DFT results

CsCr(NH3)6(ClO4)2Cl2 (R-3) / r²SCAN+U+rVV10 / bulk over shear modulus 2.77 / longitudinal sound speed 3.82 km/s / transverse sound speed 1.89 km/s / mean sound speed 2.12 km/s / Debye temperature 285 K / minimum lattice thermal conductivity 0.87 W/(m K)
rhombohedral Ni-Ga compound Ni3Ga2 (R-3m, rhombohedral) / r2SCAN (remark: metallic, and in good metals electrons carry most of the heat) / bulk over shear modulus 3.11 / longitudinal sound speed 5.35 km/s / transverse sound speed 2.54 km/s / mean sound speed 2.85 km/s / Debye temperature 375 K / minimum lattice thermal conductivity 1.1 W/(m K)
CuBSe2 (Pna21) / r2SCAN / bulk over shear modulus 1.73 / longitudinal sound speed 5.47 km/s / transverse sound speed 3.13 km/s / mean sound speed 3.47 km/s / Debye temperature 403 K / minimum lattice thermal conductivity 0.99 W/(m K)
orthorhombic Ba-Pt-Ga compound Ba2PtGa3 (Pmm2, orthorhombic) / r2SCAN (remark: metallic, and in good metals electrons carry most of the heat) / bulk over shear modulus 2.29 / longitudinal sound speed 3.35 km/s / transverse sound speed 1.76 km/s / mean sound speed 1.97 km/s / Debye temperature 194 K / minimum lattice thermal conductivity 0.42 W/(m K)
Ca2ZnAl7 (P-4m2) / r2SCAN (remark: metallic, and in good metals electrons carry most of the heat) / bulk over shear modulus 1.83 / longitudinal sound speed 6.30 km/s / transverse sound speed 3.54 km/s / mean sound speed 3.94 km/s / Debye temperature 428 K / minimum lattice thermal conductivity 0.99 W/(m K)
rhombohedral CaB9N (R-3m, rhombohedral) / r2SCAN / bulk over shear modulus 1.20 / longitudinal sound speed 12.7 km/s / transverse sound speed 7.99 km/s / mean sound speed 8.79 km/s / Debye temperature 1296 K / minimum lattice thermal conductivity 3.9 W/(m K)
trigonal LaTiTeO6 (P312, trigonal) / r2SCAN / bulk over shear modulus 2.58 / longitudinal sound speed 6.13 km/s / transverse sound speed 3.10 km/s / mean sound speed 3.47 km/s / Debye temperature 430 K / minimum lattice thermal conductivity 1.2 W/(m K)
La4PtTe2S (P2/m) / r²SCAN+rVV10 (remark: metallic, and in good metals electrons carry most of the heat) / bulk over shear modulus 2.24 / longitudinal sound speed 3.81 km/s / transverse sound speed 2.02 km/s / mean sound speed 2.25 km/s / Debye temperature 215 K / minimum lattice thermal conductivity 0.45 W/(m K)
Y5Ni2Te (I4/mcm) / r2SCAN (remark: metallic, and in good metals electrons carry most of the heat) / bulk over shear modulus 2.82 / longitudinal sound speed 4.02 km/s / transverse sound speed 1.97 km/s / mean sound speed 2.22 km/s / Debye temperature 227 K / minimum lattice thermal conductivity 0.53 W/(m K)
K3MnO3 (P21/c) / r²SCAN+U / bulk over shear modulus 2.24 / longitudinal sound speed 4.83 km/s / transverse sound speed 2.56 km/s / mean sound speed 2.86 km/s / Debye temperature 324 K / minimum lattice thermal conductivity 0.80 W/(m K)
IrGe4 (Ccce) / r2SCAN (remark: metallic, and in good metals electrons carry most of the heat) / bulk over shear modulus 1.78 / longitudinal sound speed 4.55 km/s / transverse sound speed 2.58 km/s / mean sound speed 2.87 km/s / Debye temperature 330 K / minimum lattice thermal conductivity 0.81 W/(m K) [experiment: IrGe4 (P3121): Debye temperature = 362 K (single crystal, calorimetric, low-temperature specific heat)]
tetragonal calcium palladium fluoride (CaPdF4) (I4/mcm, tetragonal) / r2SCAN / bulk over shear modulus 2.46 / longitudinal sound speed 5.37 km/s / transverse sound speed 2.76 km/s / mean sound speed 3.09 km/s / Debye temperature 387 K / minimum lattice thermal conductivity 1.1 W/(m K)